{"formula": "delafossite copper indium oxide", "sg": "#166", "case": "+1.5% uniaxial strain along [11-20], other dimensions held", "xc": "DFT (r2SCAN)", "lowest optical phonon at the zone centre (negative if imaginary) [cm⁻¹]": 127.1}
{"formula": "monoclinic TaS3", "sg": "P21/m", "xc": "r2SCAN+rVV10", "volume [Å³/atom]": 18.7, "experiment": "volume = 18.55 Å³/atom (293 K, diffraction)"}
{"formula": "Sr2NCl", "sg": "R-3m", "xc": "DFT (r2SCAN)", "remark": "without LO-TO splitting", "highest zone-center phonon frequency [cm-1]": 393}
{"formula": "NbNiSb", "sg": "#62", "case": "121Sb Mössbauer effect", "xc": "DFT (r2SCAN)", "isomer shift against InSb (Sb) [mm/s]": 2.99, "quadrupole coupling (Sb) [mm/s]": -2.96, "field gradient Vzz (Sb) [×10²¹ V/m²]": 6.76, "field gradient's asymmetry (Sb)": 0.01}